AlB<sub>3</sub>N<sub>4</sub> in Pmm2, No. 25 was studied in HSE06@PBE, where its calculated band gap equals 4.6 eV.

LiNi2CuB2 in P62 was studied in r²SCAN, where its calculated band gap equals 0.0 eV.

Mo2PoO8 in P-3m1 was studied in HSE, where its calculated band gap equals 4.7 eV.

wurtzite boron nitride was studied in B3LYP, where its calculated band gap equals 7.3 eV. In experiments on BN (hexagonal, P63/mmc), the band gap is 6.0 eV (direct).

NbO<sub>6</sub>Ra<sub>2</sub>Y in Fm-3m, No. 225 was studied in TASK, where its calculated band gap equals 4.1 eV.

CdPbTe<sub>2</sub> in R-3m, No. 166 (biaxially strained by +1.5% in the (0001) plane, cell otherwise fixed) was studied in r2SCAN+rVV10, where its calculated band gap equals 0.0 eV.

Within HSE, F<sub>12</sub>LaSb<sub>3</sub> in R3m, No. 160 is found to have a calculated band gap of 5.9 eV.

ordered GaP<sub>0.25</sub>As<sub>0.75</sub> in P-43m, No. 215 was studied in vdW-DF2, where its calculated band gap equals 0.0 eV. Experimentally, GaP0.25As0.75 (alloy, F-43m) has a band gap of 1.72 eV (film, photoluminescence).

Within GW (G0W0 from PBE), half-Heusler titanium cobalt antimonide is found to have a calculated band gap of 1.4 eV.

Within r²SCAN, anhydrous magnesium perchlorate in P2<sub>1</sub>/c, No. 14 is found to have a calculated band gap of 6.7 eV.

LaPtSb in F-43m, No. 216 was studied in GGA-PBE, where its calculated band gap equals 0.0 eV.

AgScSe2 in P-3m1 was studied in HSEsol, where its calculated band gap equals 1.4 eV.

Within r²SCAN, a sheet of WMoO6 (-0.75% biaxial strain in its plane) is found to have a calculated band gap of 0.3 eV.

Within HSE, Li2InAlS4 in Pc is found to have a calculated band gap of 4.0 eV.

In<sub>2</sub>Po<sub>2</sub>Se in Cc, No. 9 was studied in r2SCAN+rVV10, where its calculated band gap equals 0.7 eV.

Within r2SCAN+rVV10, CoFePt<sub>2</sub> in Imm2, No. 44 is found to have a calculated band gap of 0.0 eV.

Within r2SCAN+rVV10, Br2IIr in C2/m, monoclinic is found to have a calculated band gap of 1.4 eV.

Ni<sub>2</sub>O<sub>6</sub>SbSc in R3, No. 146 was studied in r2SCAN+U, where its calculated band gap equals 3.5 eV.

Cl<sub>6</sub>GeLaTl in P3, No. 143 was studied in HSE, where its calculated band gap equals 4.2 eV.

chromium thiobromide in Pmmn, No. 59 was studied in HSE, where its calculated band gap equals 1.8 eV. In the lab, it shows an optical gap of 1.34 eV (295 K, exciton resonance from polarised reflectance).

Within r²SCAN, tantalum monophosphide in P6<sub>3</sub>/mmc, No. 194 (in the unit cell of VP) is found to have a calculated band gap of 0.0 eV. Measurements on unstrained TaP (I41md) find a band gap of 0 eV (metallic, no gap).

Ti2NbN3 in Immm (+2.25% biaxial strain in the (001) plane, other dimensions held) was studied in r²SCAN, where its calculated band gap equals 0.0 eV.

Cs3CoS3 in Cmcm was studied in GGA-PBEsol, where its calculated band gap equals 0.4 eV.

ordered In<sub>0.5</sub>Al<sub>0.5</sub>P<sub>0.5</sub>As<sub>0.5</sub> in P3m1, No. 156 (-1.2% equibiaxial strain in (0001)) was studied in HSE06@PBE, where its calculated band gap equals 2.0 eV.